CrNb5O6 in P4/mmm; r2SCAN meta-GGA; largest local moment 2.24 μ_B; magnetization 0.00 T; magnitude of the spin polarization at the Fermi level 0.00 %; min(E_non-FM) − E_FM -9.8 meV per magnetic atom
Fe4Pt in I4/m; r2SCAN meta-GGA; largest local moment 2.96 μ_B; magnetization 2.20 T; magnitude of the spin polarization at the Fermi level 55 %; min(E_non-FM) − E_FM 128.8 meV per magnetic atom
TiRu3B2 in Cm; r2SCAN meta-GGA; largest local moment 1.26 μ_B; magnetization 0.06 T; magnitude of the spin polarization at the Fermi level 17 %; min(E_non-FM) − E_FM 4 meV per magnetic atom
MnSn2 in I4/mcm; r2SCAN meta-GGA; largest local moment 3.58 μ_B; magnetization 0.00 T; magnitude of the spin polarization at the Fermi level 0.00 %; min(E_non-FM) − E_FM -77.6 meV per magnetic atom [experiment: ordered moment = 2.33 μB (tetragonal, for Mn, 4.2 K)]
Np2Ru3Si in R-3m; r2SCAN meta-GGA; largest local moment 3.35 μ_B; magnetization 0.71 T; magnitude of the spin polarization at the Fermi level 52 %; min(E_non-FM) − E_FM 88 meV per magnetic atom
Sc2VTe5 in C2; r2SCAN+rVV10; largest local moment 2.39 μ_B; magnetization 0.00 T; min(E_non-FM) − E_FM -10 meV per magnetic atom
NiS in Fm-3m; r2SCAN+rVV10; largest local moment 1.22 μ_B; magnetization 0.00 T; magnitude of the spin polarization at the Fermi level 0.00 % [experiment: NiS (B8, P63/mmc): ordered moment = 1.5 μB (for Ni, 0 K)]
TiAu in P4/nmm; r2SCAN meta-GGA (remark: the magnetic order is undecided); largest local moment 0.82 μ_B; magnetization 0.00 T; magnitude of the spin polarization at the Fermi level 4 %; min(E_non-FM) − E_FM -9 meV per magnetic atom [experiment: TiAu (orthorhombic Pmma): ordered moment = 0.15 μB (for Ti, neutron diffraction)]